When orthorhombic Fe$_3$Pt$_4$Al (No. 47) is calculated with r²SCAN+DMFT at 600 K with a fixed double counting, the share of the density of states projected onto magnetic ions at the poorer gap edge in dynamical mean-field theory (0 if there is no gap or a wide band sets it) is 0.00 %.
We ran r²SCAN on Ti4WIr3 (I4/mmm) and found that its electron–phonon mass-enhancement parameter λ is 0.46, its relative contribution of the three lowest phonon branches to λ is 41 %, its superconducting T$_c$ is 0.61 K, its anisotropic T$_c$ is 0.77 K, its McMillan T$_c$ is 0.73 K and its Allen-Dynes superconducting critical temperature is 0.74 K.
We ran r²SCAN on tetragonal Y$_2$CrO$_6$ (No. 121) and found that its B/G ratio is 5.14, its P-wave velocity V$_P$ is 6.15 km/s, its shear wave velocity is 2.42 km/s, its v$_m$ is 2.74 km/s, its Debye temperature is 342 K and its minimal lattice thermal conductivity (k$_{min}$) is 1.1 W/m-K.
When hexagonal Y$_2$CN$_2$O$_2$ (No. 194) (+0.75% strain applied along the [0001] axis) is calculated with PBEsol, the calculated E$_{gap}$ is 3.9 eV.
We ran r²SCAN on orthorhombic Ca$_5$In$_2$Ga$_2$ (No. 64) and found that its atomic volume is 29 Å³/atom.
We ran r²SCAN+rVV10 on monoclinic C$_2$H$_4$N$_6$O$_2$ (No. 15) and found that its effective hole mass along a direction tilted 8° from the normal to the b–c plane is 1.6 m0, its hole effective mass m$_h$* at 8° from [001] is 2.9 m0 and its effective hole mass parallel to b is 4.3 m0.
We ran r²SCAN+rVV10 on Ga$_2$AsP (001) [zincblende (100)] with a SrS$_2$ (112) overlayer and found that its work of separation per unit area is 0.97 J/m2, its shortest distance across the interface is 2.30 Å and its dipole-induced potential shift at the interface is -1.14 eV.
When orthorhombic Hf$_3$Ti$_2$In (No. 65) is calculated with MS-PBEl, the E$_{form}$ is -0.1 eV per atom.
We ran r²SCAN+rVV10 on C10H26IKN2O6 (P-1) and found that its conduction-band density-of-states effective mass is 4.1 m0, its effective DOS N$_c$ (T = 300 K) is 2.1e+20 per cm³, its energy distance from the lowest conduction band to the next is 0.00 eV, its effective mass of a hole (m*$_h$) is 15 m0, its hole density-of-states effective mass is 14 m0 and its valence band effective density of states N$_v$ at 300 K is 1.3e+21 per cm³.
When monoclinic Ti$_6$Ni$_5$Rh (No. 12) is calculated with r²SCAN, the average atomic basin volume of titanium from Bader analysis is 10.1 Å3, the average atomic basin volume of nickel from Bader analysis is 16.3 Å3 and the average atomic basin volume of rhodium from Bader analysis is 20.4 Å3.
When TiNb2CN2 (Cm) is calculated with TM, the electronic DOS in a window of about ±0.2 eV centered on the Fermi energy is 0.645 states/eV per atom.
We ran HSE06 on a $\mathrm{N_{O}}$-$\mathrm{Al_{Si}}$ pair in tetragonal ZrSiO$_4$ (No. 141) (remark: Al_Si–N_O(+4) has rearranged away from the named sites) and found that its magnetic moment (q = +4) is 0 Bohr magnetons.
We ran HSE06+D3(BJ) on rhombohedral Sb$_4$Se$_3$ (No. 166) and found that its E$_{form}$ is -0.2 eV per atom.
When AuAlSe2 (Ibam) (at 600 K) is calculated with r²SCAN+rVV10, the median speed of the phonons responsible for heat conduction along the hardest heat-flow direction is 0.90 km/s and the median lifetime of heat-carrying phonons along the direction of lowest thermal conductivity is 21 ps.
We ran r²SCAN+rVV10 shifted to the HSE06 gap on rhombohedral PbIn$_2$Br$_6$ (No. 146) and found that its direct-transition absorption onset at α = 1 × 10⁴ cm⁻¹ is 3.24 eV, its calculated absorption onset relative to the band gap is 0.54 eV, its direct-transition absorption onset at α = 10 × 10⁴ cm⁻¹ is 4.24 eV, its direct contribution to the absorption coefficient at 589 nm is 0.00 per μm and its theoretical maximum power conversion efficiency of a 0.5 μm thick solar cell from direct absorption is 1.8 %.
We ran r²SCAN with its own U and V on magnetoplumbite-type BaFe$_{12}$O$_{19}$ (structure from r2SCAN with a Hubbard U correction) and found that its spin moment per Fe atom is 4.01 Bohr magnetons. Measurements on it find an ordered moment of 4.27 μB (single crystal, for Fe, 4 K, single-crystal neutron diffraction).
When SrO (P63/mmc) (+2% biaxial strain in the (11-20) plane, other dimensions held) is calculated with SCAN, the onset energy of strong light absorption (abs. coeff. 10/μm) is 4.123 eV, the reflectance R at λ = 589 nm is 10.81 %, the index of refraction at 589 nm is 1.980, the extinction coefficient at 589 nm is 0.000, the index of refraction at 193 nm is 1.684 and the extinction coefficient at 193 nm is 0.725. In experiments on unstrained SrO (rock-salt, Fm-3m), the refractive index is 1.87 (at 589 nm).
We ran r²SCAN+rVV10 on monoclinic ordered Ba$_{0.2}$Ca$_{0.8}$Se (No. 12) and found that its heat capacity per unit mass at constant volume and 298 K is 0.345 kJ/(kg K).
We ran r²SCAN on B37N35 (Cm) and found that its E$_{form}$ is -1.3 eV per atom.
We ran r²SCAN on monoclinic NbRh (No. 10) and found that its ρλ product along the least favorable axis is 12.6 ×10⁻¹⁶ Ω m².
We ran r²SCAN+rVV10 on UCu2Ba2Se5 (C2/m) and found that its conduction-band density-of-states effective mass is 4.1 m0, its effective DOS N$_c$ (T = 300 K) is 2.1e+20 per cm³, its ΔE to next CB (same spin) is 0.22 eV, its spin splitting between the conduction band edges is 0.46 eV, its effective mass of a hole (m*$_h$) is 1.6 m0 and its hole density-of-states effective mass is 1.5 m0.
We ran r²SCAN on Sc12Ni5Zn (Immm) and found that its magnetic moment is 0.0 μB/atom.
When 119Sn Mössbauer spectroscopy of tetragonal BaPd$_4$Sn$_2$ (No. 140) is calculated with r²SCAN, the Sn Mössbauer isomer shift with respect to CaSnO$_3$ or SnO$_2$ is 1.72 mm/s, the Sn Mössbauer ΔE$_Q$ is 0.79 mm/s, the V$_{zz}$(Sn) is -8.92 ×10²¹ V/m² and the EFG asymmetry parameter η at the Sn site is 0.63.
We ran r²SCAN+U+rVV10 on triclinic RbCu$_2$ZrCl$_8$ (No. 2) and found that its hull distance is 48 meV atom⁻¹ and its volumetric mass density is 3.08 g cm⁻³.